Calculations on Ti3CN (R3m) with PBEsol yield a lowest optical phonon at the zone centre (negative if imaginary) of 147.2 cm⁻¹.

Calculations on CdZn3O4 (P-43m) with PBE+D3(BJ) yield a lowest optical phonon at the zone centre (negative if imaginary) of 98.25 cm⁻¹.

Calculations on rutile stannic oxide (P4_2/mnm) with AM05 yield a lowest optical phonon at the zone centre (negative if imaginary) of 59.65 cm⁻¹.

With PET-OMAD-S (machine-learned potential), we obtain for ScN (scandium mononitride) (P6_3mc) (lattice fixed to that of InN) a lowest optical phonon at the zone centre (negative if imaginary) of 180.2 cm⁻¹.

With PBEsol, we obtain for Mg3In2 (R-3m) a lowest optical phonon at the zone centre (negative if imaginary) of 75.26 cm⁻¹.

With PBEsol, we obtain for KYO2 (R-3m) a lowest optical phonon at the zone centre (negative if imaginary) of 106.6 cm⁻¹, a mean lattice thermal conductivity at 300 K of 8.335 W/(m K), a lattice thermal conductivity across the c axis at 300 K of 10.39 W/(m K), a lattice thermal conductivity along the c axis at 300 K of 4.227 W/(m K) and a mean lattice thermal conductivity at 300 K with a single isotope of each element of 8.399 W/(m K).

With SevenNet-l3i5 (machine-learned potential), we obtain for ZrNbCSi (R3m) a lowest optical phonon at the zone centre (negative if imaginary) of 154.1 cm⁻¹.

With MEAM (force field), we obtain for rock-salt titanium monocarbide (sheared by +1.12% between the [110] and [001] axes) a lowest optical phonon at the zone centre (negative if imaginary) of 691.4 cm⁻¹.

With LDA, we obtain for LiMgPdSn (F-43m) a lowest optical phonon at the zone centre (negative if imaginary) of 134.2 cm⁻¹.

With LDA, we obtain for Na2Li2TeSe (R3m) a lowest optical phonon at the zone centre (negative if imaginary) of 58.58 cm⁻¹.

With WC, we obtain for a freestanding sheet of BiSbS3 (lattice fixed to that of BiSbSe3) a lowest optical phonon at the zone centre (negative if imaginary) of 50.05 cm⁻¹.

Calculations on HfW3Al2C2 (P3m1) with r²SCAN yield a lowest optical phonon at the zone centre (negative if imaginary) of 61.11 cm⁻¹.

Calculations on TiAgAl2 (P4/mmm) with MACE-MPA-0 (machine-learned potential) yield a lowest optical phonon at the zone centre (negative if imaginary) of 131.4 cm⁻¹.

Calculations on wurtzite CdSe (P63mc) (-2% biaxial strain in the (0001) plane) with PBEsol yield a lowest optical phonon at the zone centre (negative if imaginary) of 30.79 cm⁻¹, a mean lattice thermal conductivity at 300 K of 6.195 W/(m K), a lattice thermal conductivity across the c axis at 300 K of 5.513 W/(m K), a lattice thermal conductivity along the c axis at 300 K of 7.559 W/(m K) and a mean lattice thermal conductivity at 300 K with a single isotope of each element of 6.359 W/(m K). Measurements on unstrained CdSe (P63mc) find a thermal conductivity of 9 W/(m K) (295 K). Measurements on unstrained CdSe (hexagonal, P63mc) find a thermal conductivity of 6.9 W/(m K) (single crystal, along c). Measurements on unstrained CdSe (hexagonal, point group 6mm, P63mc) find a thermal conductivity of 6.2 W/(m K) (single crystal, in the basal plane, 293 K).

With PBEsol, we obtain for α-ThSi2-type LaSi2 (I41/amd) (on the lattice of SrSi2) a lowest optical phonon at the zone centre (negative if imaginary) of 101.8 cm⁻¹, a resistivity from phonons at 300 K (in the basal plane) of 23.61 μΩ cm, a resistivity from phonons at 300 K (along c) of 25.45 μΩ cm, an electron-phonon coupling constant λ of 0.538 and an electrons' mean free path at 300 K of 6.356 nm. Measurements on unstrained LaSi2 (I41/amd) find a resistivity of 236 μΩ cm (293 K). Measurements on unstrained LaSi2 (tetragonal, I41/amd) find a resistivity of 236 μΩ cm.

With PBEsol, we obtain for rock-salt SnSb (Fm-3m) (+0.5% uniaxial strain along [001]) a lowest optical phonon at the zone centre (negative if imaginary) of 77.57 cm⁻¹.

Calculations on NiAs-type manganese monoantimonide with PET-OMat-S (machine-learned potential) yield a lowest optical phonon at the zone centre (negative if imaginary) of 113.0 cm⁻¹.

Calculations on W2IrPt (Pmm2) with PET-OMAD-S (machine-learned potential) yield a lowest optical phonon at the zone centre (negative if imaginary) of 89.33 cm⁻¹.

With PBEsol, we obtain for GaAl2PSb2 (P3m1) a lowest optical phonon at the zone centre (negative if imaginary) of 41.85 cm⁻¹.

With PBEsol, we obtain for half-Heusler ScNiSb (F-43m) a lowest optical phonon at the zone centre (negative if imaginary) of 204.7 cm⁻¹, a mean lattice thermal conductivity at 300 K of 15.07 W/(m K) and a mean lattice thermal conductivity at 300 K with a single isotope of each element of 15.55 W/(m K). Experimentally, it has a thermal conductivity of 8.1 W/(m K) (295 K, measured total).

Calculations on Lu2AgTl (Fm-3m) (at 6 GPa) with rev-vdW-DF2 (remark: doubtful: the pseudopotential, basis or grid may have caused an error) yield a lowest optical phonon at the zone centre (negative if imaginary) of 75.43 cm⁻¹.

Calculations on TaWMoRu (F-43m) with PBEsol yield a lowest optical phonon at the zone centre (negative if imaginary) of 121.9 cm⁻¹.

Calculations on Hf2NbCN2 (I4mm) with PET-OMAD-S (machine-learned potential) yield a lowest optical phonon at the zone centre (negative if imaginary) of 122.3 cm⁻¹.

With PET-OMat-S+D3(BJ) (machine-learned potential), we obtain for 2H-carborundum (P6_3mc) (under biaxial strain of -1.5% in the (10-10) plane) a lowest optical phonon at the zone centre (negative if imaginary) of 250.5 cm⁻¹, a mean lattice thermal conductivity at 300 K of 629.9 W/(m K), a lattice thermal conductivity across the c axis at 300 K of 661.0 W/(m K), a lattice thermal conductivity along the c axis at 300 K of 567.6 W/(m K) and a mean lattice thermal conductivity at 300 K with a single isotope of each element of 719.7 W/(m K). Experiment gives SiC (6H, P63mc) a thermal conductivity of 490 W/(m K) (single crystal, in the basal plane, 300 K, n-type, N impurity 1e17 per cm3, longitudinal heat flow). Experiment gives unstrained SiC (4H, P63mc) a thermal conductivity of 5 W/(cm K) and a thermal conductivity of 345 W/(m K) (single crystal, along c, 300 K, semi-insulating).